## cubic O7 Ru2 Y2 (Fd-3m), -0.5% uniaxial strain along [001]
HSE06 results
remark: doubtful: the cells may be in different spin or electronic states, so their differences needn't come from the stated change
largest single-site spin moment (m_max): 0.066 μB
measured: unstrained O7 Ru2 Y2 (cubic pyrochlore, Fd-3m): ordered moment 1.36 μB (for Ru, neutron powder diffraction)

## monoclinic Na1 Ni1 O2 (P2/c)
PBEsol results
largest single-site spin moment (m_max): 0.344 μB
measured: Na1 Ni1 O2 (monoclinic Jahn-Teller distorted layered structure, C2/m): ordered moment 1 μB (powder, for Ni, neutron diffraction)

## monoclinic C2 N2 Ni1 S1 Se1 (Cm)
r2SCANh results
largest single-site spin moment (m_max): 1.552 μB

## Cs2PuCl6 (P-3m1), +1.6% biaxial strain in the (11-20) plane
PBEsol results
largest single-site spin moment (m_max): 3.955 μB
E_strained − E_unstrained: 1.172 meV per atom
mean in-plane normal stress in the tension-positive convention: 0.357 GPa

## weberite-type Gd3NbO7 (C2221), at 10 GPa
r²SCAN results
largest single-site spin moment (m_max): 6.743 μB

## monoclinic Ba1 H4 I2 O2 (C2/c), S atom occupying an I lattice site, 1 in 8
r²SCAN results
remark: doubtful: the result may have an error that comes from the set-up or the analysis
largest single-site spin moment (m_max): 0.569 μB

## BaVRuO6 (P312), (11-20) surface, 7.7 Å film
HSE06 results
remark: not the ground state
largest single-site spin moment (m_max): 1.267 μB

## trigonal Ce2 O2 Se1 (P-3m1)
LDA+U results
largest single-site spin moment (m_max): 0.906 μB

## tetragonal Cu1 Eu1 H1 S1 (P4/nmm)
HSE06 results
largest single-site spin moment (m_max): 6.691 μB

## orthorhombic K1 Se6 U2 (Immm)
HISS results
largest single-site spin moment (m_max): 1.921 μB

## MoF3 (R-3c)
PBEsol+SOC results
remark: not the ground state
largest single-site spin moment (m_max): 2.573 μB
maximum on-site orbital magnetic moment (absolute value): 0.079 μB
measured: ordered moment 3 μB (rhombohedral VF3 type, for Mo, approximate, neutron diffraction)

## tetragonal Gd1 H1 S1 (P4/nmm)
WC results
largest single-site spin moment (m_max): 6.946 μB